First-principles data

VMnRuAl (F-43m, cubic), double counting: fixed, bands: r2scan, kelvin: 600 by r²SCAN+DMFT at 600 K with a fixed double counting, paramagnetic -> paramagnet's gap by DMFT 0.0 eV, paramagnet's largest lasting local moment along one axis by DMFT 0.75 μB, largest instantaneous local moment along one axis by DMFT 2.05 μB
V2ZnC (P63/mmc) by r²SCAN+DMFT at 600 K with a fixed double counting, paramagnetic -> paramagnet's gap by DMFT 0.0 eV, mass enhancement by DMFT 1.20, electronic heat capacity coefficient γ by DMFT, per formula unit 4.5 mJ/(mol K²), largest instantaneous local moment along one axis by DMFT 1.79 μB, paramagnet's largest lasting local moment along one axis by DMFT 0.10 μB
Fe9Ga7 (Cmmm), double counting: fixed, kelvin: 600 by r²SCAN+DMFT at 600 K with a fixed double counting, paramagnetic -> paramagnet's gap by DMFT 0.0 eV, paramagnet's largest lasting local moment along one axis by DMFT 1.84 μB, largest instantaneous local moment along one axis by DMFT 2.36 μB
GaV2O6 (P21/c), double counting: following, bands: r2scan, kelvin: 600 by r²SCAN+DMFT at 600 K, paramagnetic -> paramagnet's gap by DMFT 0.0 eV, paramagnet's largest lasting local moment along one axis by DMFT 0.41 μB, largest instantaneous local moment along one axis by DMFT 1.48 μB
Ti5TaC5 (C2/m) by r²SCAN+DMFT at 600 K with a fixed double counting, paramagnetic -> paramagnet's gap by DMFT 0.0 eV, mass enhancement by DMFT 1.12, electronic heat capacity coefficient γ by DMFT, per formula unit 9.0 mJ/(mol K²), largest instantaneous local moment along one axis by DMFT 1.52 μB, paramagnet's largest lasting local moment along one axis by DMFT 0.11 μB
YMn2Si2 (I4/mmm, tetragonal), double counting: fixed, bands: pbesol, kelvin: 600 by PBEsol+DMFT at 600 K with a fixed double counting, paramagnetic -> paramagnet's gap by DMFT 0.0 eV, lasting local moment by DMFT 2.10 μB, instantaneous local moment by DMFT 2.71 μB
V6AsP (Pm-3, cubic), double counting: fixed, bands: r2scan, kelvin: 600 by r²SCAN+DMFT at 600 K with a fixed double counting, paramagnetic -> paramagnet's gap by DMFT 0.0 eV, mass enhancement by DMFT 1.20, electronic heat capacity coefficient γ by DMFT, per formula unit 7.6 mJ/(mol K²), paramagnet's largest lasting local moment along one axis by DMFT 0.10 μB, largest instantaneous local moment along one axis by DMFT 1.80 μB
CoRu2 (R-3m), double counting: fixed, bands: pbesol, kelvin: 600 by PBEsol+DMFT at 600 K with a fixed double counting, paramagnetic -> paramagnet's gap by DMFT 0.0 eV, mass enhancement by DMFT 2.02, electronic heat capacity coefficient γ by DMFT, per formula unit 22.4 mJ/(mol K²), paramagnet's largest lasting local moment along one axis by DMFT 1.04 μB, largest instantaneous local moment along one axis by DMFT 1.74 μB
AcFeNi2 (R-3m), double counting: fixed, bands: r2scan, kelvin: 600 by r²SCAN+DMFT at 600 K with a fixed double counting, paramagnetic -> paramagnet's gap by DMFT 0.0 eV, paramagnet's largest lasting local moment along one axis by DMFT 2.04 μB, largest instantaneous local moment along one axis by DMFT 2.42 μB
Zr2Co2In (P4/mbm, tetragonal) by PBEsol+DMFT at 600 K with a fixed double counting, paramagnetic -> paramagnet's gap by DMFT 0.0 eV, mass enhancement by DMFT 1.40, electronic heat capacity coefficient γ by DMFT, per formula unit 19.1 mJ/(mol K²), largest instantaneous local moment along one axis by DMFT 1.47 μB, paramagnet's largest lasting local moment along one axis by DMFT 0.36 μB
MoFeSi (Pnma), double counting: fixed, bands: r2scan, kelvin: 600 by r²SCAN+DMFT at 600 K with a fixed double counting, paramagnetic -> paramagnet's gap by DMFT 0.0 eV, paramagnet's largest lasting local moment along one axis by DMFT 0.80 μB
Ti2VO4 (Fdd2), u: 7.0, double counting: following, kelvin: 600 by r²SCAN+DMFT at 600 K with U = 7 eV, paramagnetic -> paramagnet's gap by DMFT 0.0 eV
FeGe2 (I4/mcm), double counting: fixed, bands: pbesol, kelvin: 600 by PBEsol+DMFT at 600 K with a fixed double counting, paramagnetic -> paramagnet's gap by DMFT 0.0 eV, mass enhancement by DMFT 2.60, electronic heat capacity coefficient γ by DMFT, per formula unit 32.7 mJ/(mol K²), paramagnet's largest lasting local moment along one axis by DMFT 0.90 μB, largest instantaneous local moment along one axis by DMFT 1.90 μB; vs experiment: FeGe2 (I4/mcm): band gap 0 eV (metallic, no gap)
Mn2Co3Si (Cmmm) by r²SCAN+DMFT at 600 K with a fixed double counting, paramagnetic -> paramagnet's gap by DMFT 0.0 eV, largest instantaneous local moment along one axis by DMFT 3.60 μB, paramagnet's largest lasting local moment along one axis by DMFT 3.41 μB
2H-CuFeO2, double counting: following, bands: pbesol, kelvin: 600 by PBEsol+DMFT at 600 K with no U on the anions, paramagnetic -> paramagnet's gap by DMFT 1.8 eV, paramagnet's largest lasting local moment along one axis by DMFT 4.64 μB, largest instantaneous local moment along one axis by DMFT 4.67 μB; vs experiment: CuFeO2 (R-3m): band gap 1.5 eV (p-type)
CrIr (P-6m2) by PBEsol+DMFT at 600 K with a fixed double counting, paramagnetic -> paramagnet's gap by DMFT 0.0 eV, mass enhancement by DMFT 1.50, electronic heat capacity coefficient γ by DMFT, per formula unit 6.8 mJ/(mol K²), largest instantaneous local moment along one axis by DMFT 2.27 μB, paramagnet's largest lasting local moment along one axis by DMFT 0.64 μB
FeB4 (Pnnm, orthorhombic) by r²SCAN+DMFT at 600 K with a fixed double counting, paramagnetic -> paramagnet's gap by DMFT 0.0 eV, mass enhancement by DMFT 1.17, instantaneous local moment by DMFT 1.571 μB, lasting local moment by DMFT 0.12 μB; vs experiment: band gap 0 eV (a metal, no gap)
Mn2AsTe (P-6m2, hexagonal), double counting: fixed, bands: r2scan, kelvin: 600 by r²SCAN+DMFT at 600 K with a fixed double counting, paramagnetic -> paramagnet's gap by DMFT 0.0 eV, paramagnet's largest lasting local moment along one axis by DMFT 3.70 μB, largest instantaneous local moment along one axis by DMFT 3.85 μB
LaMg3Ni (P21/m) by r²SCAN+DMFT at 600 K with a fixed double counting, paramagnetic -> paramagnet's gap by DMFT 0.0 eV, mass enhancement by DMFT 1.05, electronic heat capacity coefficient γ by DMFT, per formula unit 6.1 mJ/(mol K²), largest instantaneous local moment along one axis by DMFT 0.92 μB, paramagnet's largest lasting local moment along one axis by DMFT 0.02 μB
MnNi2 (P4/mmm), double counting: fixed, bands: pbesol, kelvin: 600 by PBEsol+DMFT at 600 K with a fixed double counting, paramagnetic -> paramagnet's gap by DMFT 0.0 eV, paramagnet's largest lasting local moment along one axis by DMFT 3.42 μB, largest instantaneous local moment along one axis by DMFT 3.61 μB
Sc2MoFe3 (P63/mmc, hexagonal), double counting: fixed, bands: r2scan, kelvin: 600 by r²SCAN+DMFT at 600 K with a fixed double counting, paramagnetic -> paramagnet's gap by DMFT 0.0 eV, paramagnet's largest lasting local moment along one axis by DMFT 0.64 μB, largest instantaneous local moment along one axis by DMFT 1.91 μB
Fe4GaAl3 (Im-3m, cubic), double counting: fixed, bands: pbesol, kelvin: 600 by PBEsol+DMFT at 600 K with a fixed double counting, paramagnetic -> paramagnet's gap by DMFT 0.0 eV, mass enhancement by DMFT 1.75, electronic heat capacity coefficient γ by DMFT, per formula unit 47.7 mJ/(mol K²), paramagnet's largest lasting local moment along one axis by DMFT 0.61 μB, largest instantaneous local moment along one axis by DMFT 1.74 μB
Co3Se4 (Cmmm, orthorhombic), double counting: fixed, bands: r2scan, kelvin: 600 by r²SCAN+DMFT at 600 K with a fixed double counting, paramagnetic -> paramagnet's gap by DMFT 0.0 eV, paramagnet's largest lasting local moment along one axis by DMFT 0.66 μB, largest instantaneous local moment along one axis by DMFT 1.47 μB
Fe2B3 (Cmcm, orthorhombic), u: 7.4, double counting: fixed, bands: pbesol, kelvin: 600 by PBEsol+DMFT at 600 K with U = 7.4 eV and a fixed double counting, paramagnetic -> paramagnet's gap by DMFT 0.0 eV, mass enhancement by DMFT 2.06, electronic heat capacity coefficient γ by DMFT, per formula unit 29.4 mJ/(mol K²), paramagnet's largest lasting local moment along one axis by DMFT 0.81 μB, largest instantaneous local moment along one axis by DMFT 1.87 μB